[WC] rhombohedral ordered MgS₀.₅Se₀.₅ (R3̄m): calculated bandgap energy = 1.96 eV
[r²SCAN+rVV10 with HSE06 band edges] film of cubic BaF₂(111) on chalcopyrite-type CuPN₂(100): valence band discontinuity ΔEv (positive if higher in the film) = -3.61 eV, conduction band discontinuity ΔEc (positive if higher in the film) = 1.94 eV
[r²SCAN+SOC] CrB-type SrSi (Cmcm), hole carriers (remark: The undoped crystal's own electrons and holes change the coefficient by 10 μV/K or more up to 10²¹ per cm³ at 300 K, up to 10²¹ at 600 K and up to 10²¹ at 900 K, and the second set's often at heavier doping and lower temperature too. Those values, of which some even have their sign reversed, hang on the overlap, and on giving electrons and holes the same relaxation time. r2SCAN can close a real gap): Seebeck coefficient α for a doping density of 1e+18/cm³ at room temperature = 1 uV/K, Seebeck coefficient α for a doping density of 1e+19/cm³ at room temperature = 1 uV/K, Seebeck coefficient α for a doping density of 1e+20/cm³ at room temperature = 1 uV/K, Seebeck coefficient α for a doping density of 1e+21/cm³ at room temperature = 1 uV/K
[r2SCAN meta-GGA] hexagonal LaIr₆Ge₃Si (P6̄m2): Ir–Si nearest-neighbor distance = 2.43 Å, Ir–Ge nearest-neighbor distance = 2.48 Å, La–Ge nearest-neighbor distance = 3.12 Å
[r2SCAN meta-GGA] tetragonal La₂Au₄Ga₃Sb (P4̄m2): reflectance at 450 nm = 51 %, reflectance at 550 nm = 56 %, reflectance at 633 nm = 55 %, reflectance at 650 nm = 56 %
[HSE06 hybrid DFT] AgBF4 (Cmcm), on the lattice of NaBF4: calculated bandgap energy = 5.36 eV
[GW (G0W0 from HSE06)] MgV2O6 (C2/m), -3.6% uniaxial strain along [100] (remark: doubtful: a label or description may not fit the structure that was computed): calculated bandgap energy = 5.37 eV
[r2SCAN meta-GGA] tetragonal WNi₁₄Ge (P4/mmm): principal EFG component Vzz at the W site = -5.59 ×10²¹ V/m², W-site field-gradient asymmetry parameter = 0.00, principal EFG component Vzz at the Ge site = -1.14 ×10²¹ V/m², Ge-site field-gradient asymmetry parameter = 0.00, modulus of the germanium nuclear quadrupole coupling e²Qq/h = 5.42 MHz, highest pure quadrupole resonance frequency of germanium = 0.903 MHz
[r2SCAN meta-GGA] δ-Ni₂Al₃ (P3̄m1): N(EF) = 0.23 per eV per atom
[r2SCAN meta-GGA] rhombohedral Fr₂CaZn₃F₁₂ (R3̄m): principal EFG component Vzz at the Fr site = -2.83 ×10²¹ V/m², Fr-site field-gradient asymmetry parameter = 0.00, principal EFG component Vzz at the Ca site = 2.16 ×10²¹ V/m², Ca-site field-gradient asymmetry parameter = 0.00, modulus of the calcium nuclear quadrupole coupling e²Qq/h = 2.13 MHz, highest pure quadrupole resonance frequency of calcium = 0.456 MHz
[PBE0] ordered Hf₀.₅Zr₀.₅O₂ (Pc), complex formed by a substitutional Y impurity at the Zr site and a substitutional Sc impurity at the Hf site, an ordered alloy: Eb for (Sc_Hf–Y_Zr)[0] from Sc_Hf[0] + Y_Zr[0] (isolated defects minus complex) = 0.70 eV, Eb for (Sc_Hf–Y_Zr)[-2] from Sc_Hf[-1] + Y_Zr[-1] (isolated defects minus complex) = -0.12 eV
[r²SCAN+rVV10] hexagonal La₆FeAs₂ (P6̄2m): magnetic moment = 0.00 μ_B/atom
[r2SCAN meta-GGA] orthorhombic SrRh₃BAs (Cmcm): absorption cross section per particle volume (C_abs/V) for a small sphere immersed in water, 400 to 700 nm = 17 μm²/μm³, absorption cross section per particle volume (C_abs/V) for a small sphere immersed in water, 700 to 1350 nm = 5.1 μm²/μm³
[r²SCAN with HSE06 band edges] Zn2Te3O8 (C2/c), Al on Zn's site, in the growth that favours it most (remark: further charges may be stable): formation energy with the Fermi level at midgap = 0.38 eV
[r2SCAN meta-GGA] orthorhombic BaCaCdP₂ (Cmc2₁): electron band mass = 0.38 mₑ
[HSE06+SOC] CaCu2S2 (P-3m1), electrons: Seebeck coefficient α for a doping density of 1e+18/cm³ at 900 K = -470 uV/K, Seebeck coefficient α for a doping density of 1e+19/cm³ at 900 K = -280 uV/K, Seebeck coefficient α for a doping density of 1e+20/cm³ at 900 K = -148 uV/K
[SevenNet-l3i5+D3(BJ) (machine-learned potential)] monoclinic ordered GaSe₀.₇₅S₀.₂₅ (Cm), two-dimensional structure, 1 layer: cleavage energy Ecl = 0.31 J m⁻²
[PBEsol+DMFT] cubic TaNbWMo (F4̄3m): maximum PM-phase persistent d-shell moment = 0.051 μ_B, largest unscreened (instantaneous) d-shell local moment = 1.739 μ_B, quasiparticle mass renormalisation = 1.046
[r²SCAN+rVV10] La2GeAt2 (R-3m): modulus of the germanium nuclear quadrupole coupling e²Qq/h = 2.16 MHz, highest pure quadrupole resonance frequency of germanium = 0.360 MHz, principal EFG component Vzz at the At site = 6.14 ×10²¹ V/m², At-site field-gradient asymmetry parameter = 0.00
[DFT-LDA] cubic PtTe₂ (Pa3̄): volume = 24.0 Å³ per atom; vs experimental value: PtTe2 (P-3m1): volume = 24.43 Å³/atom (diffraction)
[r²SCAN with HSE06 band edges] Hf2ON2 (P1), Al on Hf's site, site 1a at 0.53 0.76 0.72, in the growth that favours it most (remark: further charges may be stable): formation energy with the Fermi level at midgap = 2.30 eV
[r2SCAN meta-GGA] Lu₃Ga electrode on a-Al₂O₃ (remark: a learned potential made the glass; this method failed a lab check: effective work function on HfO₂): metal gate effective work function = 3.413 eV
[r2SCAN meta-GGA] D03 Fe3Ga (Fm-3m), Ru substituting for Fe (next to 8 Fe), 1 in 24 (remark: doubtful): substitution energy E_sub = 0.33 eV
[r²SCAN+rVV10 with HSE06 band edges] film of hexagonal K₃Bi(0001) on SiC(111)B [F4̄3m]: valence band discontinuity ΔEv (positive if higher in the film) = 0.365 eV, conduction band discontinuity ΔEc (positive if higher in the film) = -1.69 eV
[r2SCAN meta-GGA] hexagonal Ni₃Cu (P6₃/mmc) (remark: metallic, and in good metals electrons carry most of the heat): K/μ = 2.48, speed of longitudinal sound waves = 5.83 km s⁻¹, transverse elastic wave velocity vt = 2.99 km s⁻¹, Debye sound velocity vD = 3.34 km s⁻¹, characteristic Debye temperature Θ = 451 K, minimum phonon thermal conductivity = 1.3 W m⁻¹ K⁻¹
[r2SCAN meta-GGA] orthorhombic NiPt (Pmmm): ωp = 5.20 eV, vF,rms = 3.50 ×10⁵ m/s, figure of merit ρ0λ = 8.06 ×10⁻¹⁶ Ω m², min. plasma freq. = 4.81 eV, largest principal value of ωp = 5.59 eV, ρλ along the most favorable axis = 7.23 ×10⁻¹⁶ Ω m²
[r2SCAN meta-GGA] Pb2SSe (P-4m2): heat of formation = -0.44 eV/atom
[vdW-DF3-opt2] rock salt MnO (remark: in its own antiferromagnetic order): magnetic moment = 0.00 μ_B/atom
[r²SCAN+rVV10] GeSi6C3 (R3m), at 3 GPa (remark: doubtful: the cell's symmetry or starting geometry may have kept it from a lower structure): DOS near EF (about ±0.2 eV) = 0.273 states/eV per atom
[r²SCAN+rVV10] monoclinic Tl₂SrNpS₄ (P2/m): electron m* (∥ a) = 2.4 mₑ, me*[010] = 2.6 mₑ
[r2SCAN meta-GGA] trigonal SrAl₂Ge₂O₈ (P3̄), at 300 K: frequency at which the normalised accumulated lattice thermal conductivity reaches 50% = 63 cm-1, frequency at which the normalised accumulated lattice thermal conductivity reaches 90% = 198 cm-1
[r²SCAN+U] triclinic FeAsO₄ (P1̄): volume = 13.7 Å³ per atom; vs experimental value: FeAsO4 (P21/c): volume = 12.36 Å³/atom (diffraction)